PBEsol+DMFT gives Ta3TiC2 (P-3m1) an electronic heat capacity coefficient γ of 8.670 mJ/(mol K²).
PET-MAD, harmonic, at constant volume, on a structure that the potential relaxed and DFT didn't predicts that the strontium magnesium oxide Sr2Mg3O5 (Pmmn, No. 59) has a harmonic heat capacity at 298 K by a learned potential of 198 J/(mol K).
r2SCAN+rVV10 predicts that La2MgNiBi (P4/mmm) has an energy above hull of 81 meV/atom, a cohesive energy of 4.12 eV/atom, a states at Fermi level of 0.50 per eV per atom, an unenhanced Sommerfeld coefficient of 5.95 mJ/(mol K²), a density of 6.85 g/cm³ and a formation energy with spin-orbit coupling of -0.560 eV/atom.
r2SCAN meta-GGA predicts that the strontium nickel germanide SrNi3Ge2 (P6_3/mmc, No. 194) has an energy above hull of 4 meV/atom, a cohesive energy of 4.37 eV/atom, a states at Fermi level of 0.43 per eV per atom, an unenhanced Sommerfeld coefficient of 6.06 mJ/(mol K²) and a density of 6.83 g/cm³.
PBEsol+DMFT gives intermetallic Co3Ag2Ru3 (P3m1, No. 156) (with the lattice vectors of Co3Ag2Cu3) an electronic heat capacity coefficient γ of 43.776 mJ/(mol K²).
r2SCAN meta-GGA predicts that intermetallic NiIr (Pmmn, No. 59) has an energy above hull of 56 meV/atom, a cohesive energy of 5.85 eV/atom, an unenhanced Sommerfeld coefficient of 4.82 mJ/(mol K²), a density of 16.55 g/cm³ and a formation energy with spin-orbit coupling of 0.024 eV/atom.
r2SCAN+rVV10 predicts that ordered BaSe0.5S0.5 (R-3m, No. 166) has an isochoric heat capacity (50 K) of 23.4 J/(mol K), an isochoric heat capacity (100 K) of 39.2 J/(mol K), an isochoric heat capacity (200 K) of 46.8 J/(mol K), an isochoric heat capacity (298 K) of 48.4 J/(mol K), an isochoric heat capacity (600 K) of 49.6 J/(mol K) and an isochoric heat capacity (1000 K) of 49.8 J/(mol K).
r2SCAN meta-GGA predicts that ordered LaIn0.25Al0.75 (R-3m, No. 166) has an energy above hull of 76 meV/atom, a cohesive energy of 4.05 eV/atom, a states at Fermi level of 0.31 per eV per atom, an unenhanced Sommerfeld coefficient of 1.48 mJ/(mol K²) and a density of 5.46 g/cm³.
r2SCAN meta-GGA gives alpha′-Ga2S3 (Cc, No. 9) an isochoric heat capacity (50 K) of 28.0 J/(mol K), an isochoric heat capacity (100 K) of 60.5 J/(mol K), an isochoric heat capacity (200 K) of 97.0 J/(mol K), an isochoric heat capacity (298 K) of 110.5 J/(mol K), an isochoric heat capacity (600 K) of 121.0 J/(mol K) and an isochoric heat capacity (1000 K) of 123.5 J/(mol K). In experiments on it, the heat capacity is 112.6 J/(mol K) (monoclinic ordered metal-deficient zinc blende, powder, 298 K, Tian-Calvet and relaxation calorimetry).
r2SCAN meta-GGA gives intermetallic La6RuRh2Pt (R3, No. 146) an energy above hull of 44 meV/atom, a cohesive energy of 5.31 eV/atom, a states at Fermi level of 0.49 per eV per atom, an unenhanced Sommerfeld coefficient of 11.5 mJ/(mol K²), a density of 7.45 g/cm³ and a formation energy with spin-orbit coupling of -0.651 eV/atom.
r2SCAN meta-GGA predicts that intermetallic Pd2CuAg (P4/mmm, No. 123) has an energy above hull of 15 meV/atom, a cohesive energy of 3.83 eV/atom, a states at Fermi level of 0.45 per eV per atom, an unenhanced Sommerfeld coefficient of 4.24 mJ/(mol K²) and a density of 10.9 g/cm³.
r2SCAN+rVV10 predicts that ordered MgTe0.2Se0.8 (I-4m2, No. 119) has an isochoric heat capacity (50 K) of 15.0 J/(mol K), an isochoric heat capacity (100 K) of 28.8 J/(mol K), an isochoric heat capacity (200 K) of 42.0 J/(mol K), an isochoric heat capacity (298 K) of 46.0 J/(mol K), an isochoric heat capacity (600 K) of 48.8 J/(mol K) and an isochoric heat capacity (1000 K) of 49.6 J/(mol K).
r2SCAN+rVV10 gives OsOCl2 (Immm) an isochoric heat capacity (50 K) of 16.4 J/(mol K), an isochoric heat capacity (100 K) of 41.6 J/(mol K), an isochoric heat capacity (200 K) of 70.8 J/(mol K), an isochoric heat capacity (298 K) of 82.8 J/(mol K), an isochoric heat capacity (600 K) of 94.4 J/(mol K) and an isochoric heat capacity (1000 K) of 97.6 J/(mol K).
r2SCAN+rVV10 predicts that PdSO3 (P2_1/m, No. 11) has an isochoric heat capacity (50 K) of 17.0 J/(mol K), an isochoric heat capacity (100 K) of 38.5 J/(mol K), an isochoric heat capacity (200 K) of 68.0 J/(mol K), an isochoric heat capacity (298 K) of 85.0 J/(mol K), an isochoric heat capacity (600 K) of 109.5 J/(mol K) and an isochoric heat capacity (1000 K) of 118.5 J/(mol K).
r2SCAN meta-GGA gives intermetallic BaNi3Zn2 (P6/mmm, No. 191) an energy above hull of 70 meV/atom, a cohesive energy of 3.27 eV/atom, a states at Fermi level of 0.38 per eV per atom, an unenhanced Sommerfeld coefficient of 5.40 mJ/(mol K²) and a density of 7.59 g/cm³.
a learned potential, quasi-harmonic to first order, at constant pressure, without any electrons' part, on a structure that the potential relaxed and DFT didn't gives CoTeO4 (P21/c) a heat capacity at constant pressure at 300 K by a learned potential of 109.2 J/(mol K).
PBEsol+DMFT predicts that intermetallic CoCuAl5 (R3m, No. 160) has an electronic heat capacity coefficient γ of 11.340 mJ/(mol K²).
PBEsol+DMFT predicts that rocksalt NbC (Fm-3m, No. 225) has an electronic heat capacity coefficient γ of 1.850 mJ/(mol K²). Experimentally, it has a Sommerfeld coefficient of 2.84 mJ/(mol K²) (nearly stoichiometric, composition closest to 1:1).
PET-MAD, harmonic, on a structure that the potential relaxed and DFT didn't gives SrCuIn5 (Cmmm) a ratio of the lowest phonon gap's upper edge to its lower (1 if there is no gap) by a learned potential of 1.09, a zero-point energy by a learned potential of 18.6 meV per atom and a vibrational entropy at 298 K by a learned potential of 322.0 J/(mol K).
r2SCAN+rVV10 predicts that the platinum sulfide PtS2 (P6_3mc, No. 186) has an isochoric heat capacity (50 K) of 11.1 J/(mol K), an isochoric heat capacity (100 K) of 30.0 J/(mol K), an isochoric heat capacity (200 K) of 56.1 J/(mol K), an isochoric heat capacity (298 K) of 65.1 J/(mol K), an isochoric heat capacity (600 K) of 72.3 J/(mol K) and an isochoric heat capacity (1000 K) of 73.8 J/(mol K). Measurements on PtS2 (P-3m1) find a heat capacity of 65.9 J/(mol K) (298.15 K).
r2SCAN meta-GGA predicts that intermetallic Sc8HfZr2 (C2/m, No. 12) has an energy above hull of 79 meV/atom, a cohesive energy of 4.47 eV/atom, a states at Fermi level of 1.32 per eV per atom, an unenhanced Sommerfeld coefficient of 34.2 mJ/(mol K²), a density of 4.47 g/cm³ and a formation energy with spin-orbit coupling of 0.069 eV/atom.
r2SCAN+rVV10 predicts that melt-quenched amorphous Al2O3–La2O3–ZrO2 (48.6 mol% Al2O3, 34.9 mol% La2O3, 16.5 mol% ZrO2) (remark: a learned potential made the glass) has a vibrational entropy at 300 K of 2.29 k_B per atom and a zero-point energy of 73.2 meV/atom.
first-order quasi-harmonic phonons in HSE06 (with r2SCAN's k-mesh correction) gives HgCd3Te4 (P-43m) a mean linear thermal expansion at 300 K by HSE06 of 7.3 10⁻⁶/K, a mean linear thermal expansion from 300 to 1000 K by HSE06 of 7.5 10⁻⁶/K, a mean Grüneisen parameter at 300 K by HSE06 of 0.75, a thermal pressure coefficient at 300 K by HSE06 of 0.86 MPa/K, a Reuss bulk modulus at 300 K by HSE06 of 38.7 GPa and a heat capacity at constant pressure at 300 K by HSE06 of 196.0 J/(mol K).
r2SCAN meta-GGA predicts that KTlC4N4 (I4_1/a, No. 88) has a vibrational entropy (50 K) of 54 J/(mol K), a vibrational entropy (100 K) of 122 J/(mol K), a vibrational entropy (200 K) of 231 J/(mol K), a vibrational entropy (298 K) of 307 J/(mol K), a vibrational entropy (600 K) of 452 J/(mol K) and a vibrational entropy (1000 K) of 566 J/(mol K).